Computed values

- Sn4SrBa3O12 (Pmmm): r2SCAN high-frequency dielectric constant ε∞ 4.22, ionic dielectric constant ε_ion 18.6, refractive index n 2.05, optical anisotropy Δn 0.000, below-gap reflectance 0.119, electronic polarizability 34.4 Å³ per formula unit
- NiCN2 (P63/mmc): HSE06 high-frequency dielectric constant ε∞ 5.47, refractive index n 2.34, optical anisotropy Δn 1.068, below-gap reflectance 0.161, electronic polarizability 5.60 Å³ per formula unit
- SrHCl (P4/nmm): HSE06 high-frequency dielectric constant ε∞ 3.30, refractive index n 1.82, optical anisotropy Δn 0.004, below-gap reflectance 0.084, electronic polarizability 6.08 Å³ per formula unit
- MnSnP2O8 (P21/m): r²SCAN+U and HSE06 high-frequency dielectric constant ε∞ 2.88, ionic dielectric constant ε_ion 4.19, refractive index n 1.70, optical anisotropy Δn 0.034, below-gap reflectance 0.067, electronic polarizability 13.6 Å³ per formula unit
- KNpS2O8 (P-1): HSE06 high-frequency dielectric constant ε∞ 2.81, refractive index n 1.68, optical anisotropy Δn 0.070, below-gap reflectance 0.064, electronic polarizability 14.3 Å³ per formula unit
- MnCsP4O12 (P21): r²SCAN+U and HSE06 high-frequency dielectric constant ε∞ 2.58, ionic dielectric constant ε_ion 3.36, refractive index n 1.61, optical anisotropy Δn 0.051, below-gap reflectance 0.054, electronic polarizability 21.4 Å³ per formula unit
- Al11O15N (P1): r2SCAN high-frequency dielectric constant ε∞ 3.08, ionic dielectric constant ε_ion 5.73, refractive index n 1.75, optical anisotropy Δn 0.012, below-gap reflectance 0.075, electronic polarizability 24.2 Å³ per formula unit
- Ta2W2O11 (R-3m): r²SCAN and r²SCAN+rVV10 (remark: has imaginary modes) high-frequency dielectric constant ε∞ 4.02, refractive index n 2.00, optical anisotropy Δn 0.118, below-gap reflectance 0.112, electronic polarizability 27.5 Å³ per formula unit, highest polar longitudinal optical phonon frequency 1079 cm^-1
- Bi2O6S (C2/c): r2SCAN high-frequency dielectric constant ε∞ 4.84, ionic dielectric constant ε_ion 34.9, refractive index n 2.20, optical anisotropy Δn 0.123, below-gap reflectance 0.141, electronic polarizability 15.8 Å³ per formula unit
- Ga4FeMgO8 (Cm): HSE06 high-frequency dielectric constant ε∞ 3.64, refractive index n 1.91, optical anisotropy Δn 0.003, below-gap reflectance 0.098, electronic polarizability 16.3 Å³ per formula unit
- Sc2Ba3O6 (I4/mmm): r2SCAN high-frequency dielectric constant ε∞ 3.99, ionic dielectric constant ε_ion 14.5, refractive index n 2.00, optical anisotropy Δn 0.012, below-gap reflectance 0.111, electronic polarizability 22.0 Å³ per formula unit
- V3Ta3Ti2O16 (P-1): HSE06, on the structure from r²SCAN high-frequency dielectric constant ε∞ 5.42
- AlPrO3 (Pm-3m): r2SCAN high-frequency dielectric constant ε∞ 4.41, refractive index n 2.10, optical anisotropy Δn 0.000, below-gap reflectance 0.126, electronic polarizability 6.77 Å³ per formula unit
- K2HgSnSe4 (I-42m): HSEsol high-frequency dielectric constant ε∞ 5.70, lowest zone-centre optical mode frequency 40 cm^-1, frequency of the highest optical mode at the Γ point (LO–TO splitting included) 261 cm^-1
- In2TeSe4 (I4/m): HSE06 high-frequency dielectric constant ε∞ 8.79, refractive index n 2.97, optical anisotropy Δn 0.469, below-gap reflectance 0.246, electronic polarizability 34.4 Å³ per formula unit
- Y2SrSe4 (Pnma): HSE06 high-frequency dielectric constant ε∞ 5.98, refractive index n 2.45, optical anisotropy Δn 0.061, below-gap reflectance 0.176, electronic polarizability 28.7 Å³ per formula unit
- RhDySr3O6 (R-3c): HSE06 high-frequency dielectric constant ε∞ 4.12, refractive index n 2.03, optical anisotropy Δn 0.165, below-gap reflectance 0.115, electronic polarizability 19.0 Å³ per formula unit
- SnZn2O4 (Cmmm): HSE06 high-frequency dielectric constant ε∞ 3.91, refractive index n 1.98, optical anisotropy Δn 0.066, below-gap reflectance 0.108, electronic polarizability 9.63 Å³ per formula unit; vs experiment: SnZn2O4 (Fd-3m): electronic permittivity 4.13 (film, optical reflectance), refractive index 2
- Ti3PbO7 (P21/m): r²SCANh high-frequency dielectric constant ε∞ 5.56, lowest zone-centre optical mode frequency 53 cm^-1, frequency of the highest optical mode at the Γ point (LO–TO splitting included) 928 cm^-1
- PtGeSe (Pca21): r2SCAN high-frequency dielectric constant ε∞ 19.1, ionic dielectric constant ε_ion 5.27, refractive index n 4.38, optical anisotropy Δn 0.037, below-gap reflectance 0.394, electronic polarizability 11.4 Å³ per formula unit
- YLaSe3 (Pnma): HSE06 high-frequency dielectric constant ε∞ 7.61, refractive index n 2.76, optical anisotropy Δn 0.029, below-gap reflectance 0.219, electronic polarizability 21.5 Å³ per formula unit
- SrBa2O3 (Fddd): HSE06 high-frequency dielectric constant ε∞ 3.60, refractive index n 1.90, optical anisotropy Δn 0.002, below-gap reflectance 0.096, electronic polarizability 13.2 Å³ per formula unit
- Hf2RbBr9 (P2/c): r²SCAN and r²SCAN+rVV10 high-frequency dielectric constant ε∞ 3.54, ionic dielectric constant ε_ion 3.48, refractive index n 1.88, optical anisotropy Δn 0.050, below-gap reflectance 0.093, electronic polarizability 42.4 Å³ per formula unit
- TaScCa2O6 (P21/c): HSE06 high-frequency dielectric constant ε∞ 4.02, refractive index n 2.00, optical anisotropy Δn 0.015, below-gap reflectance 0.112, electronic polarizability 14.6 Å³ per formula unit
- Ba3MgNb2O9 (P-3m1): HSE06 high-frequency dielectric constant ε∞ 4.26, refractive index n 2.06, optical anisotropy Δn 0.028, below-gap reflectance 0.121, electronic polarizability 25.6 Å³ per formula unit
- CuK5As2 (P63/mmc): HSE06 high-frequency dielectric constant ε∞ 5.24, refractive index n 2.29, optical anisotropy Δn 0.350, below-gap reflectance 0.154, electronic polarizability 36.5 Å³ per formula unit
- NbTi3O8 (C2/m): HSE06 high-frequency dielectric constant ε∞ 6.41, refractive index n 2.53, optical anisotropy Δn 0.473, below-gap reflectance 0.188, electronic polarizability 20.1 Å³ per formula unit
- betaII-FeLi2SiO4: r²SCAN+U and HSE06 high-frequency dielectric constant ε∞ 2.91, ionic dielectric constant ε_ion 3.77, refractive index n 1.71, optical anisotropy Δn 0.040, below-gap reflectance 0.068, electronic polarizability 7.63 Å³ per formula unit
- Mn4SrO8 (C2/m): HSE06 high-frequency dielectric constant ε∞ 4.21, refractive index n 2.05, optical anisotropy Δn 0.691, below-gap reflectance 0.119, electronic polarizability 22.4 Å³ per formula unit
- K2SiP2 (Ibam): HSE06 high-frequency dielectric constant ε∞ 4.89, refractive index n 2.21, optical anisotropy Δn 0.450, below-gap reflectance 0.142, electronic polarizability 18.0 Å³ per formula unit
- NaTa3O8 (Ibam): HSE06 high-frequency dielectric constant ε∞ 4.80, refractive index n 2.19, optical anisotropy Δn 0.079, below-gap reflectance 0.139, electronic polarizability 17.7 Å³ per formula unit
- Hf7Ca2O16 (R-3): r2SCAN high-frequency dielectric constant ε∞ 4.23, lowest zone-centre optical mode frequency 97 cm^-1, frequency of the highest optical mode at the Γ point (LO–TO splitting included) 799 cm^-1, average frequency of the IR-active modes 244 cm^-1, lowest principal value of static εr 18.3